formula; space group; system; functional; electronic specific-heat coefficient γ [mJ/(mol K²)]; experiment
rhombohedral hafnium titanium vanadium nitride (HfTiV2N4); No. 160; (11-20) slab, slab thickness = 4.5 Å; PBEsol+DMFT; 14.152; -
cubic As3GeV12; No. 202; -; PBEsol+DMFT; 35.17; -
cubic Zr-Ti-Zn compound ZrTiZn4; No. 216; (001)-plane biaxial strain: +2.25%, cell clamped out of plane; PBEsol+DMFT; 40.146; -
monoclinic AlCo2GeSi; No. 8; -; PBEsol+DMFT; 4.320; -
ZrTiAl2; P4/mmm; -; PBEsol+DMFT; 9.864; -
monoclinic nickel niobium sulfide (NiNb2S6); No. 12; -; PBEsol+DMFT; 4.707; -
rhombohedral cobalt antimonide (Co2Sb3); No. 167; -; PBEsol+DMFT; 13.165; -
cubic Ti-Fe-Zn compound TiFe4Zn; No. 216; +0.8% biaxial strain parallel to (110); PBEsol+DMFT; 73.32; -
VAu; P4/nmm; at 4 GPa; PBEsol+DMFT; 15.796; -
gamma-Nb4N3; I4/mmm; +0.75% uniaxial strain along [110]; PBEsol+DMFT; 7.854; -
L12 PtNi3; Pm-3m; -; PBEsol+DMFT; 38.556; -
monoclinic Y-Co-Ag compound Y4CoAg(100) surface; No. 15; slab thickness = 8.1 Å; PBEsol+DMFT; 17.202; -
orthorhombic Ti-Ga compound Ti5Ga; No. 65; -; PBEsol+DMFT; 24.216; -
orthorhombic Hf-Mo compound HfMo5; No. 65; -; PBEsol+DMFT; 6.780; -
orthorhombic titanium nickel germanide (TiNiGe); No. 62; -; PBEsol+DMFT; 0.942; -
tetragonal Sc-Rh-Zn compound Sc5RhZn4; No. 123; -; PBEsol+DMFT; 20.11; -
Ni2Sn; Fd-3m; -; PBEsol+DMFT; 5.964; -
monoclinic SSe6TeV4; No. 8; -; PBEsol+DMFT; 62.30; -
L12 Pt3Ti; No. 221; -; PBEsol+DMFT; 2.948; -
tetragonal Zr-Ti-Ni compound ZrTiNi; No. 129; -; PBEsol+DMFT; 11.043; -
V3AlN; Cmcm; on the lattice of V3GaN; PBEsol+DMFT; 14.880; -
tetragonal ruthenia (RuO2); No. 136; -; PBEsol+DMFT; 14.316; Sommerfeld coefficient = 5.13 mJ/(mol K²) (from 1.1 to 10 K, from the heat capacity, on a single crystal)
IrRuGe4; P4/mmm; -; PBEsol+DMFT; 10.698; -
tetragonal Ni-Rh compound Ni3Rh5; No. 123; -; PBEsol+DMFT; 42.936; -